Simulation summary

| crystal | space group | case | method | remark | result | experiment |
|---|---|---|---|---|---|---|
| RuGa2 | Fddd | (100)-plane biaxial strain: -2% | PBEsol | - | lowest optical-branch frequency at the BZ center (negative for an imaginary mode) 67.64 cm⁻¹; orientation-averaged phonon thermal conductivity at 300 K 9.817 W/m-K; Tr(κL)/3 at 300 K with zero isotopic mass variance 10.10 W/m-K | unstrained RuGa2 (Fddd): thermal conductivity 7 W/(m K) (polycrystal, 95% dense, 295 K, laser flash) |
| NaPrCu2F8 | I422 | - | r2SCAN | - | valence-band hole effective mass within the ab plane 28 mₑ | - |
| potassium tetrafluoroaluminate (102) deposited on zinc oxide (11-20), coincidence cell 2 | - | - | r2SCAN+rVV10 | - | work of interfacial separation 0.427 J m-2; minimum interfacial distance 2.05 angstrom; interface dipole potential -0.954 eV | - |
| ordered CuTe0.5S1.5 | Cc | - | r2SCAN | signs depend on the cell's orientation | ionic contribution to the clamped EO tensor element r33 6.17 pm/V; ionic contribution to the clamped EO tensor element r11 0.77 pm/V; ionic contribution to the clamped EO tensor element r62 1.78 pm/V; ionic contribution to the clamped EO tensor element r42 1.69 pm/V; ionic contribution to the clamped EO tensor element r31 -1.24 pm/V; ionic contribution to the clamped EO tensor element r21 0.39 pm/V | - |
| La2Rh3Ga5 | Ibam | - | r2SCAN | - | 450 nm reflectance 45 %; 550 nm reflectance 46 %; 633 nm reflectance 52 %; 650 nm reflectance 52 % | - |
| In4AlN3As2 | Cm | uniaxial strain ε = -2% along [010] | PBEsol | - | theoretical energy gap 0.00 eV | - |
| amorphous Sc2O3 | - | Yb on Sc's site | HSE06 | this method missed its lab check; a learned potential made the glass; only 3 of 6 sites gave a value | standard deviation of the site distribution of vertical levels for the +1 to 0 transition, referenced to the valence band top 0.19 eV | - |
| Zr3Ni20B6 | Fm-3m | - | r2SCAN | - | CIE 1976 lightness 80; CIE 1976 a* coordinate -1; CIELAB b* 7; colour coordinate C* (CIELAB) 7 | - |
| Ca3Ni7Sn2 | R-3m | - | r2SCAN | - | nearest-neighbour spacing d(Ni–Ni) 2.44 angstrom; nearest-neighbour Ni–Sn distance 2.53 angstrom; nearest-neighbour Ca–Ni distance 3.00 angstrom; nearest-neighbour Ca–Sn distance 3.10 angstrom | - |
| KYSe2 | P-3m1 | - | r2SCAN | - | lowest optical-branch frequency at the BZ center (negative for an imaginary mode) 83.06 cm⁻¹; mean electronic dielectric constant ε∞ 4.864; orientationally averaged refractive index in the long-wavelength limit 2.205; birefringence Δn (ne − no) -0.279 | - |
| B7PAs2Sb4 | R3m | - | PET-OMAD-S (machine-learned potential) | - | bulk elastic modulus 115 GPa | - |
| Sr2HfS4 | Pbam | - | GLLB-SC | - | orientationally averaged effective hole mass (harmonic average) 0.728 mₑ | - |
| Nb2NiAu | P4/mmm | - | r2SCAN | - | electric field gradient Vzz at Nb -1.73 ×10²¹ V/m²; Nb quadrupolar coupling constant CQ (absolute value) 13.4 MHz; frequency of the uppermost Nb NQR line 2.17 MHz; electric field gradient Vzz at Ni -2.90 ×10²¹ V/m²; (Vxx − Vyy)/Vzz at the Ni site 0.00 | - |
| 3C-silicon carbide | F-43m | complex formed by a C-on-Si antisite defect and a N substitutional on C | HSE06 | - | pairing energy (EF at the VBM, > 0 is attractive) 0.05 eV; pairing energy (EF at midgap, > 0 is attractive) 0.05 eV; pairing energy (EF at the CBM, > 0 is attractive) 0.53 eV; pairing energy (neutral pair from neutral constituents, > 0 is attractive) 0.53 eV | - |
| C12H14BiBr5N2 | P2_1 | - | r2SCAN shifted to the HSE06 gap+SOC | - | theoretical absorption onset relative to the band gap 0.01 eV; direct absorption onset at α = 10 μm⁻¹ 2.11 eV; ideal solar cell efficiency η (thickness L = 0.5 μm, direct absorption) 20.4 % | - |
| Ba2Ru3O9 | I23 | double counting: following, bands: r2scan, kelvin: 600 | r2SCAN+DMFT at 600 K, paramagnetic, with an assumed rate for phonons | - | ρ_DMFT(600 K) 361 μΩ-cm | - |